DFT results

[r2SCAN+rVV10] fcc Pd (111) grown on L12 CuAu3 (111): work of separation per unit area = 3.46 J m⁻², shortest interatomic distance across the interface = 2.69 Å, contact potential = 0.09 eV
[r2SCAN meta-GGA] NbVP (niobium vanadium phosphide) [Pnma, orthorhombic]: abs. cross section per particle volume (small sphere in water, 400–700 nm) = 12 μm²/μm³, abs. cross section per particle volume (small sphere in water, 700–1350 nm) = 4.6 μm²/μm³
[r2SCAN+U+rVV10 and HSE06] MoOF3 [Cm, monoclinic]: stiffness matrix element C11 = 176 GPa, stiffness matrix element C12 = 10.1 GPa, stiffness matrix element C13 = 110 GPa, stiffness matrix element C22 = 47.6 GPa, stiffness matrix element C23 = 10.5 GPa, stiffness matrix element C33 = 179 GPa
[r2SCAN+rVV10] La4BiSbO10 [P-1], no spin: formation energy per atom = -2.98 eV/atom
[vdW-DF-cx] PbClI [P3m1, trigonal], ultrathin sheet, 2L: cleaving energy = 0.27 J m⁻²
[r2SCAN meta-GGA] anti-CdI2-type Ta2C, (11-20)-plane biaxial strain: +3%: volume per atom = 14.4 Å3/atom; vs observed: unstrained Ta2C (P-3m1): volume = 13.77 Å³/atom (293 K, diffraction)
[TASK] PNO2F6 [Cmmm], at 1.5 GPa: computed minimum vertical band gap = 4.002 eV
[r2SCAN+rVV10 with HSE06 band edges] fcc Al (110) on a monoclinic Y2SiO5 (10-1) substrate (remark: this method failed a lab check: a barrier's change between two metals on one substrate): electron Schottky barrier = 1.58 eV, hole Schottky barrier = 4.98 eV
[r2SCAN meta-GGA] AuSi on amorphous Al2O3 (remark: a learned potential made the glass): Φ_m of the separated electrode = 4.82 eV, unrelaxed W_ad = 1.36 J m⁻²
[r2SCAN meta-GGA] Mo2C [Pbcn], (010) surface, ending in Mo2C over Mo2C: outward displacement of the outermost C atoms relative to the slab centre = 0.05 Å, outward displacement of the outermost Mo atoms relative to the slab centre = -0.13 Å
[r2SCAN+rVV10] CaFeC (calcium iron carbide) [P4/nmm, tetragonal]: bulk modulus = 64 GPa
[r2SCAN meta-GGA] YRhCuGe2 (yttrium rhodium copper germanide) [I-4m2, tetragonal]: ρλ along the worst axis = 14.0 ×10⁻¹⁶ Ω m²
[PBEsol+SOC] Hf2Co3NiSi4 [C222]: near-Fermi-level density of states (DOS, window half-width ≈ 0.2 eV) = 0.610 states/eV per atom
[r2SCAN+rVV10] FrKPo2 [P-6m2, hexagonal]: energy spacing of the two uppermost valence bands = 0.00 eV
[r2SCAN meta-GGA] La3Ag9Ga2 intermetallic [Immm, orthorhombic]: EFG V_zz (Ga) = -4.82 ×10²¹ V/m², asymmetry parameter of the electric field gradient at Ga = 0.13, magnitude of C_Q(Ga) = 19.9 MHz, maximum gallium nuclear quadrupole resonance (NQR) frequency = 9.99 MHz
[HSE06 hybrid DFT] Mn7V5O16 (manganese vanadium oxide) [P2_1/c, monoclinic]: largest sphere-integrated Mn moment magnitude = 4.04 μB, largest sphere-integrated V moment magnitude = 1.52 μB